DFT results

Compound & Space group & measured & Theory & Remark & Highest zone-center phonon [cm-1] \\
\hline
SrFe12O19 & P63/mmc & SrFe12O19 (hexagonal M-type hexaferrite, P63/mmc): highest zone-centre phonon 734 cm⁻¹ (film, 300 K, Raman) & r2SCAN+U, harmonic & without LO-TO splitting & 730 \\
AsIn$_{6}$N$_{5}$ & P31m, trigonal & - & GFN1-xTB (tight binding) & without LO-TO splitting & 432 \\
divanadium hydride & C222, orthorhombic & - & DFT-PBEsol & without LO-TO splitting & 1574 \\
Ag$_{3}$As$_{2}$FeO$_{8}$ & C2/m, monoclinic & - & r2SCAN+U & has imaginary modes; without LO-TO splitting & 842 \\